Computed values

crystal & space group & system & theory & remark & result & observed \\
\hline
spherocobaltite (CoCO$_3$) & - & (01-18) surface plane, terminated by O over CoCO, from the bulk band edges & r2SCAN+U & - & surface electron affinity 3.7 eV & - \\
Ba1 O5 Y2 Zn1(100) & Pnma, orthorhombic & terminated by 2 O over Y, from the bulk band edges & HSE06 hybrid DFT & - & surface electron affinity 0.4 eV & - \\
Ca2SnS4 & Pnma & (100) surface, ending in Ca over 2 S, from the bulk band edges & HSE06 hybrid DFT & - & surface electron affinity 3.8 eV & - \\
Y3SbO7 & Cmcm & (110) surface, ending in half a plane of O over 2 O and Y, from the bulk band edges & r2SCAN meta-GGA & - & surface electron affinity 2.4 eV & - \\
Al1 In1 P1 Sb1(010) & Cc, monoclinic & 17.0 Å film & DFT (PBEsol) & - & surface electron affinity 4.1 eV & - \\
O4 Ru1 Sr1(101) & I4$_1$/a, tetragonal & terminated by O over O, Ru and O, from the bulk band edges & HSE06 hybrid DFT & - & surface electron affinity 5.7 eV & - \\
Zn2Te3O8 & C2/c & (111) surface, ending in Te over ZnO3, from the bulk band edges & HSE06 hybrid DFT & - & surface electron affinity 2.3 eV & - \\
Cr2 O8 Pb1 Rb2(01-12) & R-3m, rhombohedral & terminated by Rb over O and O, from the bulk band edges & r2SCAN meta-GGA & - & surface electron affinity 2.6 eV & - \\
O11 P4 Zn1(010) & P-1, triclinic & terminated by O over O, 2 O, P, PO, P and O, from the bulk band edges & HSE06 hybrid DFT & - & surface electron affinity 3.1 eV & - \\
Cu2NiMn3O8 & R-3m & (01-12) surface, ending in Cu over Mn2O4, from the bulk band edges & r2SCAN meta-GGA & - & surface electron affinity 4.6 eV & - \\
NbS$_3$-I(100) & - & terminated by S over S and Nb, from the bulk band edges & HSE06 hybrid DFT & - & surface electron affinity 4.0 eV & - \\
Cu1 In1 S5 Zn3(02-1) & P1, triclinic & terminated by Cu1 In1 S5 Zn3 over S, from the bulk band edges & HSE06 hybrid DFT & - & surface electron affinity 3.9 eV & - \\
I3 Y1 & - & ultrathin sheet & HISS & - & electron affinity 3.5 eV & - \\
Zn2Si2SbAs3 & C2 & (11-1) surface, ending in ZnSiSbAs over SiAs, from the bulk band edges & HSE06 hybrid DFT & - & surface electron affinity 3.9 eV & - \\
Mn1 O4 Si1 Zn1(010) & Cmcm, orthorhombic & terminated by half a plane of O over Zn, from the bulk band edges & HSE06 hybrid DFT & - & surface electron affinity 4.3 eV & - \\
HgZnTe2 & P-4m2 & (100) surface, ending in HgTe over ZnTe, from the bulk band edges & HSE06 hybrid DFT & - & surface electron affinity 4.4 eV & - \\
Mo2 Ni3 O11 Se1(010) & P-1, triclinic & terminated by Ni$_3$O$_8$ over 2 Mo, from the bulk band edges & r2SCAN+U & - & surface electron affinity 3.9 eV & - \\
O3 Sr1 Ti1(10-11) & R-3, rhombohedral & 4.4 Å film & HSE06 hybrid DFT & - & surface electron affinity 1.1 eV & O3 Sr1 Ti1 (perovskite, Pm-3m): surface electron affinity 4.1 eV (single crystal) \\
PtSnTe & P213 & (110) surface, ending in half a plane of Sn over Pt2SnTe, from the bulk band edges & r2SCAN meta-GGA & - & surface electron affinity 4.5 eV & - \\
Ag1 Ir1 O6 Sr2(001) & P-1, triclinic & terminated by Sr$_2$O$_2$ over O and AgIrO$_2$, from the bulk band edges & HSE06 hybrid DFT & - & surface electron affinity 2.8 eV & - \\
full-Heusler Fe$_2$NbAl(110) & - & terminated by Fe$_2$NbAl over Fe$_2$NbAl, from the bulk band edges & HSE06 hybrid DFT & - & surface electron affinity 3.7 eV & - \\
B2 C2 Sr1(101) & I4/mcm, tetragonal & 8.9 Å film & DFT (PBEsol) & - & surface electron affinity 3.3 eV & - \\
Er1 S2 Tl1(0001) & R-3m, rhombohedral & terminated by half a plane of Tl over S, from the bulk band edges & r2SCAN+rVV10 & 4f levels left out & surface electron affinity 2.4 eV & - \\
Cs1 I3 Ni1(10-11) & P6$_3$/mmc, hexagonal & terminated by half a plane of I over Ni, from the bulk band edges & HSE06 hybrid DFT & - & surface electron affinity 4.3 eV & - \\
O5 Sb1 V1(110) & C2/c, monoclinic & terminated by O (out of VO) over V (out of VO) and O, from the bulk band edges & HSE06 hybrid DFT & - & surface electron affinity 7.2 eV & - \\
Ag2 Ge1 Te4 Zn1(110) & I-4, tetragonal & terminated by Te over AgZn, from the bulk band edges & HSE06 hybrid DFT & - & surface electron affinity 5.1 eV & - \\
Br1 Cs1 F6(11-20) & R-3m, rhombohedral & 11.5 Å film & HSE06 hybrid DFT & - & surface electron affinity 4.0 eV & - \\
ordered In$_{0.75}$Al$_{0.25}$As(110) & P-43m, cubic & terminated by InAlAs$_2$ over As, from the bulk band edges & r2SCAN+rVV10 & - & surface electron affinity 4.6 eV & - \\
As4 Cd1 In4 Se1(11-20) & R3m, rhombohedral & terminated by As4 Cd1 In4 Se1 over As4 Cd1 In4 Se1, from the bulk band edges & r2SCAN+rVV10 & - & surface electron affinity 5.0 eV & - \\
Cu2 Ga1 In1 S4(102) & I-4, tetragonal & terminated by S over Cu$_2$InGaS$_2$, from the bulk band edges & HSE06 hybrid DFT & - & surface electron affinity 4.3 eV & - \\
C18H10CuN4O4 & P-1 & (01-2) surface, ending in H (out of OH2) over H, C, OH (out of OH2) and NH, from the bulk band edges & HSE06 hybrid DFT & - & surface electron affinity 3.5 eV & - \\
S2 Se1 Sn6 Te3(010) & C2/m, monoclinic & 12.9 Å film & DFT-LDA & - & surface electron affinity 4.1 eV & - \\